- Sr2CdSb2 (Cmc21): HSE06 longest distance from Sb to its first shell of neighbours 3.444 Å
- I4/mmm HfH2(101) on I41/amd Sn(100): r²SCAN+rVV10 work of separation 1.93 J/m², shortest distance across 2.78 Å, contact potential -0.271 eV
- HfZrTiPd4As4 (Pm): r²SCAN elastic constant (C44) 57.8 GPa, elastic constant (C55) 52.4 GPa, elastic constant (C66) 69.9 GPa, elastic constant (C15) 4.5 GPa, elastic constant (C25) -1.8 GPa, elastic constant (C35) 6.1 GPa
- LiYPtPb (F-43m): LDA (remark: without LO-TO splitting) top optical phonon 316 cm-1
- ScNiAs (Pnma): r²SCAN electrons per atom (filled shells, As 4p) 4.0, band centre from the Fermi level (filled shells, As 4p) -4.59 eV
- RbKRuO4 (P21/m): r²SCAN electron mass (at 9° from the normal to the ab plane) 19 m_e, electron mass (at 9° from a) 31 m_e, electron mass (along b) 38 m_e
- Er2UCo2 (C2/c): r²SCAN (remark: 4f moments left out) largest atomic moment 0.96 μB, magnetisation 0.12 T, size of the spin polarisation at Fermi level 20 %
- rhombohedral Sb2Te3 (R-3m): r²SCAN+rVV10 shear modulus 20 GPa, Young's modulus 50 GPa; vs experiment: shear modulus = 18 GPa (polycrystal, 300 K, resonant ultrasound), Young's modulus = 45 GPa (polycrystal, 300 K, resonant ultrasound)
- Nb3Mo4 (I4/mmm): r²SCAN interband ε2 (0.5 eV) 44, interband ε2 (0.75 eV) 47, interband ε2 (1 eV) 32, interband ε2 (1.25 eV) 27, interband ε2 (1.5 eV) 31, interband ε2 (2 eV) 27
- W7As2 (I4/mmm): r²SCAN bulk modulus 95 GPa
- Mg4IrPdGe2 (P-6m2): r²SCAN absorption of a small sphere in water (400 to 700 nm) 16 μm²/μm³, absorption of a small sphere in water (700 to 1350 nm) 5.4 μm²/μm³
- BaZrO3 (I4/mcm): r²SCAN percent change of axes for 1 percent of volume (a) 0.35, percent change of axes for 1 percent of volume (c) 0.30
- Nb2RuSi2 (C2/m): r²SCAN resistivity times mean free path along worst axis 27.7 ×10⁻¹⁶ Ω m²
- NpPd5Al2 (I4/mmm): r²SCAN net moment 0.0 μB/atom
- BiGa2S4 (P4/nnc), P_{S}, at the chemical potential limit most favorable to the defect: r²SCAN with HSE06 band edges formation energy with Fermi level at valence band top (charge +1) 0.88 eV, formation energy with Fermi level at valence band top (charge 0) 1.49 eV, formation energy with Fermi level at valence band top (charge -1) 2.40 eV
- stannite-type Ag2ZnGeS4: PBEsol mean electron mass 0.11 m_e
- Ba2IrAu (R3m), under biaxial strain of -2.4% in the (0001) plane: LDA (remark: doubtful: the average over energy may be far from the value at the Fermi level itself, and can even change the other way) density of states within about 0.2 eV of the Fermi level 0.744 states/eV per atom
- Ti2V11 (R-3m), neutral Ti vacancy, 52-atom cell: HSE06 density of states within about 0.4 eV of the Fermi level 0.849 states/eV per atom
- Ca5Ga2Si (I4/mcm): r²SCAN states at the Fermi level 0.63 per eV per atom
- Mg4Cu2Ga3 (C2/m): r²SCAN reflectance (450 nm) 70 %, reflectance (550 nm) 68 %, reflectance (633 nm) 65 %, reflectance (650 nm) 66 %
- CuAl2S4 (P-42m): r²SCAN net moment 0.1 μB/atom
- KBiP2S6 (P21): r²SCAN largest shear thickness coupling k2 18.8 %, largest clamped film e31f 0.57 C/m², largest harvesting figure 2.5 GPa
- Al3CrS6 (R3): r²SCAN shifted to the HSE06 gap onset of direct absorption at 1 per μm 3.05 eV, calculated onset above band gap 0.13 eV, onset of direct absorption at 10 per μm 3.24 eV, direct absorption at 589 nm 0.00 per μm, efficiency of an ideal solar cell 0.5 μm thick by direct absorption 4.0 %
- LiY(CO3)2 (C2/c): r²SCAN energy of formation -2.3 eV/atom
- Sr5Zn2Sn (I4/mcm): r²SCAN shear modulus 12.6 GPa, Young's modulus 32.3 GPa, Poisson ratio 0.29, density 3.95 g/cm³, hydrostatic bulk modulus 25.4 GPa, universal anisotropy index 1.2
- NaI(100) [Fm-3m]/P(010) [Cmce] interface: r²SCAN+rVV10 with HSE06 band edges valence offset (film less substrate) -1.55 eV, conduction offset (film less substrate) 2.52 eV
- Na8Si7O18 (R-3m), V_{O}, 18h position, fractional coordinates 0.08, 0.92, 0.09: r²SCAN with HSE06 band edges (remark: The perfect crystal gains by a distortion that a defect or a carrier set off in another calculation, so it is probably unstable at 0 K, and these numbers are for the undistorted form) zero phonon line (hole capture at charge 0) 3.42 eV, relaxation energy (hole capture at charge 0) 1.75 eV, mean phonon energy (hole capture at charge 0) 74 meV, lower bound on the Huang Rhys factor (hole capture at charge 0) 23.6, classical barrier to nonradiative capture (hole capture at charge 0) 0.40 eV, emission peak if radiative (hole capture at charge 0) 1.67 eV
- Ba2LaTaO6 (P21/c), Zr on La's site: r²SCAN with HSE06 band edges (remark: further charges may be stable) unpaired electrons (charge +1) 0.00, unpaired electrons (charge 0) 1
- LaYAgIn (F-43m): r²SCAN states at the Fermi level 0.77 per eV per atom
- Gd4Hf3O12 (P-1): r²SCAN electron density of states mass 5.0 m_e, effective density of conduction states at 300 K 2.8e+20 per cm³, distance to the next conduction band of its spin 0.04 eV, hole mass 6.9 m_e, hole density of states mass 7.1 m_e, effective density of valence states at 300 K 4.8e+20 per cm³
- Mn5Fe5Si2C2 (Cmcm): r²SCAN electrons per atom (filled shells, Mn 3d) 5.7, band centre from the Fermi level (filled shells, Mn 3d) -2.82 eV, electrons per atom (filled shells, Fe 3d) 6.8, band centre from the Fermi level (filled shells, Fe 3d) -2.78 eV, electrons per atom (filled shells, Si 3p) 3.3, band centre from the Fermi level (filled shells, Si 3p) -4.57 eV
- HfPt2S3Se3 (P3m1): vdW-DF3-opt2 energy of formation -0.7 eV/atom